Computed values

r2SCAN+rVV10 run on F-43m ZnSe(110) on Pmc21 AlGaN2(100) [wurtzite (11-20)] finished: work of separation W_sep = 0.78 J/m2, minimum distance across the interface d_min = 2.02 angstrom, interface dipole potential = 0.13 eV
r2SCAN+U run on CuRh2O4 (space group I41/amd) finished: volume per atom = 10.9 A^3/atom; vs experiment: volume = 10.76 Å³/atom (295 K, diffraction)
HSE06 run on Zn3Mo2O9 (space group P2_1/m), H(i) center finished: transition level ε(+/0) measured from the VBM = 3.31 eV, transition level ε(+/0) measured down from the CBM = 1.19 eV, transition level ε(0/-) measured from the VBM = 4.05 eV, transition level ε(0/-) measured down from the CBM = 0.44 eV
r2SCAN run on YBiMg2O6 (space group R3) finished: magnetic moment per atom = 0.00 Bohr magnetons per atom
r2SCAN with HSE06 band edges run on SrZnPF (space group P4/nmm), Zn(Sr) center, growth conditions most conducive to defect formation finished: defect formation energy of the 0 charge state for E_F at the valence band edge = 2.91 eV, defect formation energy of the -1 charge state for E_F at the valence band edge = 3.97 eV, defect formation energy of the -2 charge state for E_F at the valence band edge = 5.36 eV
r2SCAN run on MgRh4CuGa2 (space group P4/mmm) finished: per-atom electron population of the occupied Rh(4d) states = 8.5, occupied Rh 4d band centre relative to E_F = -2.30 eV, per-atom electron population of the occupied Cu(3d) states = 9.7, occupied Cu 3d band centre relative to E_F = -2.44 eV, per-atom electron population of the occupied Ga(4s) states = 1.2, occupied Ga 4s band centre relative to E_F = -7.11 eV
AM05+U run on AmOCl (space group P4/nmm), ε_[110] = +1.5%, uniaxial finished: calculated energy gap = 1.67 eV
PBEsol+DMFT run on Y2PdAg (space group Fm-3m) finished: calculated energy gap = 0.00 eV
r2SCAN run on Sc2Ni9Cu (space group P4/mmm) finished: (ρλ)_max (worst transport axis) = 24.4 ×10⁻¹⁶ Ω m², charge-current spin polarization P_j = 20 %
mBEEF run on RhCo5Ni2 (space group Pmmn) finished: mean density of states in a window of roughly ±0.4 eV centred on E_F = 0.724 states/eV per atom, spin polarization ratio near the Fermi energy = -62.09 %, largest on-site spin moment = 1.995 Bohr magnetons
HSE06 run on Ag2CdGeSe4 (space group Pna2_1) finished: calculated lowest direct bandgap = 1.23 eV
HSE06 run on KTmS2 (space group R-3m), holes finished: thermoelectric power at 900 K and a carrier density of 1e+18 cm⁻³ = 708 μV K⁻¹, thermoelectric power at 900 K and a carrier density of 1e+19 cm⁻³ = 510 μV K⁻¹, thermoelectric power at 900 K and a carrier density of 1e+20 cm⁻³ = 314 μV K⁻¹, thermoelectric power at 900 K and a carrier density of 1e+21 cm⁻³ = 139 μV K⁻¹